DFT results

Bi-substituted Au5Sn (1 of 4 Sn sites) by DFT (r2SCAN) => ΔV/V on formation from the elements -4.80 %, enthalpy of formation from the elements -0.0009 eV/atom, energy above the convex hull of competing phases 0.0473 eV/atom
Cu8K4Te11 (space group C2/m, no. 12) by r2SCAN+rVV10 => convex hull distance ΔE_hull 2 meV/atom, E_coh per atom 3.22 eV per atom, density of states at the Fermi level 0.10 per eV per atom, unenhanced Sommerfeld coefficient γ 5.3 mJ/(mol K²), mass density 5.61 g/cm^3, spin-orbit-corrected formation energy per atom -0.421 eV per atom
Ag2SrY2 (space group P4/mbm, no. 127) by DFT (r2SCAN) => convex hull distance ΔE_hull 134 meV/atom, E_coh per atom 3.28 eV per atom, density of states at the Fermi level 1.04 per eV per atom, unenhanced Sommerfeld coefficient γ 12.20 mJ/(mol K²), mass density 5.62 g/cm^3
HfPt6Rh (space group P4/mmm, no. 123) by DFT (r2SCAN) => convex hull distance ΔE_hull 59 meV/atom, E_coh per atom 6.29 eV per atom, density of states at the Fermi level 0.86 per eV per atom, unenhanced Sommerfeld coefficient γ 16.32 mJ/(mol K²), mass density 19.34 g/cm^3, spin-orbit-corrected formation energy per atom -0.535 eV per atom
CuSr (space group R-3m, no. 166) by r2SCAN+rVV10 => convex hull distance ΔE_hull 0.0 meV/atom, E_coh per atom 3.09 eV per atom, density of states at the Fermi level 0.47 per eV per atom, unenhanced Sommerfeld coefficient γ 2.22 mJ/(mol K²), mass density 4.10 g/cm^3
Pt5CdGe (space group P4/mmm) by DFT (r2SCAN) => convex hull distance ΔE_hull 8 meV/atom, E_coh per atom 5.09 eV per atom, density of states at the Fermi level 0.62 per eV per atom, unenhanced Sommerfeld coefficient γ 10.15 mJ/(mol K²), mass density 16.86 g/cm^3, spin-orbit-corrected formation energy per atom -0.288 eV per atom
Ca4GaIn2 (space group R-3m, no. 166) by DFT (r2SCAN) => convex hull distance ΔE_hull 93 meV/atom, E_coh per atom 2.71 eV per atom, density of states at the Fermi level 0.62 per eV per atom, unenhanced Sommerfeld coefficient γ 10.22 mJ/(mol K²), mass density 3.53 g/cm^3
Ca2AgAl3 (space group P63/mmc) by DFT (r2SCAN) => convex hull distance ΔE_hull 0.0 meV/atom, E_coh per atom 3.34 eV per atom, density of states at the Fermi level 0.29 per eV per atom, unenhanced Sommerfeld coefficient γ 4.08 mJ/(mol K²), mass density 3.54 g/cm^3
BaS4Sb2 (space group P2_1/c, no. 14) by r2SCAN+rVV10 => entropy of lattice vibrations at 50 K 39.9 J/(mol K), entropy of lattice vibrations at 100 K 100.8 J/(mol K), entropy of lattice vibrations at 200 K 194.6 J/(mol K), entropy of lattice vibrations at 298 K 257.6 J/(mol K), entropy of lattice vibrations at 600 K 375.2 J/(mol K), entropy of lattice vibrations at 1000 K 463.4 J/(mol K)
Mn2Se2Te (space group Immm, no. 71) by DFT (r2SCAN) => convex hull distance ΔE_hull 137 meV/atom, E_coh per atom 3.37 eV per atom, density of states at the Fermi level 0.39 per eV per atom, unenhanced Sommerfeld coefficient γ 4.55 mJ/(mol K²), mass density 5.56 g/cm^3, spin-orbit-corrected formation energy per atom -0.615 eV per atom
FeMn2Ti3 (space group P4/mmm, no. 123) by PBEsol+DMFT => Sommerfeld constant 13.848 mJ/(mol K²)
Ca3Ge5 (space group P-62m, no. 189) by DFT (r2SCAN) => convex hull distance ΔE_hull 55 meV/atom, E_coh per atom 3.76 eV per atom, density of states at the Fermi level 0.36 per eV per atom, unenhanced Sommerfeld coefficient γ 6.88 mJ/(mol K²), mass density 4.27 g/cm^3
IrRhSnZr (space group I-4m2, no. 119) by DFT (r2SCAN) => convex hull distance ΔE_hull 36 meV/atom, E_coh per atom 6.15 eV per atom, density of states at the Fermi level 0.19 per eV per atom, unenhanced Sommerfeld coefficient γ 1.76 mJ/(mol K²), mass density 12.32 g/cm^3, spin-orbit-corrected formation energy per atom -0.757 eV per atom
cobalt disilicide (CoSi2) (space group I4/mcm, no. 140) by PBEsol+DMFT => Sommerfeld constant 2.853 mJ/(mol K²); vs observed: CoSi2 (Fm-3m): Sommerfeld coefficient 3.69 mJ/(mol K²) (low-temperature specific heat)
Co3Ge2Ru3Si (space group P-62m, no. 189) by PBEsol+DMFT => Sommerfeld constant 97.38 mJ/(mol K²)
BiC3Zr4 (space group P6_3/mmc, no. 194) by a learned potential, harmonic, at constant volume, without any electrons' part, on a structure that the potential relaxed and DFT didn't => MLIP harmonic CV(298 K) 160.8 J/(mol K)
Ba2MoO4 (space group Immm, no. 71) by r2SCAN+U => convex hull distance ΔE_hull 14 meV/atom, density of states at the Fermi level 0.11 per eV per atom, unenhanced Sommerfeld coefficient γ 1.82 mJ/(mol K²), mass density 6.52 g/cm^3
CaPdRh (space group Imma, no. 74) by DFT (r2SCAN) => convex hull distance ΔE_hull 20 meV/atom, E_coh per atom 4.44 eV per atom, density of states at the Fermi level 0.58 per eV per atom, unenhanced Sommerfeld coefficient γ 4.14 mJ/(mol K²), mass density 7.62 g/cm^3
FeGa12Sc4 (space group Im-3m, no. 229) by DFT (r2SCAN) => convex hull distance ΔE_hull 15 meV/atom, E_coh per atom 3.70 eV per atom, density of states at the Fermi level 0.31 per eV per atom, unenhanced Sommerfeld coefficient γ 12.6 mJ/(mol K²), mass density 6.28 g/cm^3
CrHfN2W2 (space group P4mm, no. 99), using the TiW2CrN2 cell parameters by PBEsol+DMFT => Sommerfeld constant 4.104 mJ/(mol K²)
Ca4IrSr (space group Immm, no. 71) by DFT (r2SCAN) => convex hull distance ΔE_hull 48 meV/atom, E_coh per atom 3.06 eV per atom, density of states at the Fermi level 0.77 per eV per atom, unenhanced Sommerfeld coefficient γ 10.92 mJ/(mol K²), mass density 3.18 g/cm^3, spin-orbit-corrected formation energy per atom -0.172 eV per atom
rock salt terbium monotelluride (TbTe) by r2SCAN+rVV10 (remark: 4f levels left out) => convex hull distance ΔE_hull 33 meV/atom, density of states at the Fermi level 0.53 per eV per atom, unenhanced Sommerfeld coefficient γ 2.50 mJ/(mol K²), mass density 8.24 g/cm^3, spin-orbit-corrected formation energy per atom -1.560 eV per atom; vs observed: formation enthalpy -340 kJ/mol (powder, 298 K, EMF of concentration cells)
BaSi2-type barium digermanide (BaGe2) by DFT (r2SCAN) => isochoric heat capacity CV at T = 50 K 37.5 J/(mol K), isochoric heat capacity CV at T = 100 K 57.9 J/(mol K), isochoric heat capacity CV at T = 200 K 69.3 J/(mol K), isochoric heat capacity CV at T = 298 K 72.3 J/(mol K), isochoric heat capacity CV at T = 600 K 74.1 J/(mol K), isochoric heat capacity CV at T = 1000 K 74.7 J/(mol K)
tetragonal barium tungstate (BaWO4), initialized in the C2/c phase by DFT (PBEsol) => lowest ω_opt(Γ) (< 0 if imaginary) 58.27 cm⁻¹, mean linear expansion coefficient α at 300 K 12.04 ×10⁻⁶ K⁻¹, Gruneisen gamma at 300 K 1.146, CP(T = 300 K) 118.26 J/(mol K), entropy (298.15 K) 156.30 J/(mol K); vs observed: linear thermal expansion coefficient 18.35 10⁻⁶/K (scheelite, along c, 303 K, X-ray powder diffraction), heat capacity 133.8 J/(mol K) (298 K), standard entropy 152 J/(mol K) (tetragonal)
hexagonal FeGe (space group P6/mmm) by PBEsol+DMFT => Sommerfeld constant 52.00 mJ/(mol K²); vs observed: FeGe (P213): Sommerfeld coefficient 10.6 mJ/(mol K²) (at low temperatures, from the heat capacity, on single crystals)
Pd3Sc (space group P6_3/mmc, no. 194) by DFT (r2SCAN) => convex hull distance ΔE_hull 20 meV/atom, E_coh per atom 4.93 eV per atom, density of states at the Fermi level 0.29 per eV per atom, unenhanced Sommerfeld coefficient γ 2.76 mJ/(mol K²), mass density 9.57 g/cm^3
Ca3Ag8Bi (space group R3m) by DFT (r2SCAN) => convex hull distance ΔE_hull 88 meV/atom, E_coh per atom 2.88 eV per atom, density of states at the Fermi level 0.45 per eV per atom, unenhanced Sommerfeld coefficient γ 12.6 mJ/(mol K²), mass density 7.59 g/cm^3, spin-orbit-corrected formation energy per atom -0.251 eV per atom
Ca3TiO5 (space group P21/m) by PET-MAD, harmonic, at constant volume, on a structure that the potential relaxed and DFT didn't => MLIP harmonic CV(298 K) 178.2 J/(mol K)
HfIr2Si (space group Cmcm, no. 63) by DFT (r2SCAN) => convex hull distance ΔE_hull 23 meV/atom, E_coh per atom 7.32 eV per atom, density of states at the Fermi level 0.57 per eV per atom, unenhanced Sommerfeld coefficient γ 5.40 mJ/(mol K²), mass density 16.03 g/cm^3, spin-orbit-corrected formation energy per atom -0.989 eV per atom
CuNiSc2 (space group P4/mmm, no. 123) by DFT (r2SCAN) => convex hull distance ΔE_hull 3 meV/atom, E_coh per atom 4.52 eV per atom, density of states at the Fermi level 0.73 per eV per atom, unenhanced Sommerfeld coefficient γ 6.84 mJ/(mol K²), mass density 5.42 g/cm^3
HfMo2S6 (space group P-31m, no. 162) by PBEsol+DMFT => Sommerfeld constant 10.773 mJ/(mol K²)
MoP2Ru3 (space group Pmc2_1, no. 26) by DFT (r2SCAN) => convex hull distance ΔE_hull 0.0 meV/atom, E_coh per atom 5.76 eV per atom, density of states at the Fermi level 0.34 per eV per atom, unenhanced Sommerfeld coefficient γ 4.80 mJ/(mol K²), mass density 9.61 g/cm^3